Simulation summary

1. scheelite-type ZrSiO₄: harmonic phonons in HSE06 (as a correction to r2SCAN's) high-to-low edge ratio of the lowest-lying vibrational band gap with the HSE06 hybrid functional (1 for a gapless spectrum) 1.16, zero-point vibrational energy calculated with HSE06 89.7 meV per atom, vibrational entropy at 298 K (HSE06) 78.0 J/(mol K), harmonic vibrational specific heat C_v at T = 298 K calculated with HSE06 97.2 J/(mol K); vs experimental value: ZrSiO4 (zircon, I41/amd): standard entropy 20.2 cal/(mol K) (298 K), heat capacity 98.4 J/(mol K) (298 K)
2. Sb2O3 in Pccn: harmonic phonons in HSE06+D3 (as a correction to r2SCAN+rVV10's) high-to-low edge ratio of the lowest-lying vibrational band gap with the HSE06 hybrid functional (1 for a gapless spectrum) 1, zero-point vibrational energy calculated with HSE06 60.0 meV per atom, vibrational entropy at 298 K (HSE06) 122.0 J/(mol K), harmonic vibrational specific heat C_v at T = 298 K calculated with HSE06 98.5 J/(mol K); vs experimental value: standard entropy 123 J/(mol K) (298.15 K, evaluated compilation), heat capacity 101.3 J/(mol K) (orthorhombic, 298 K)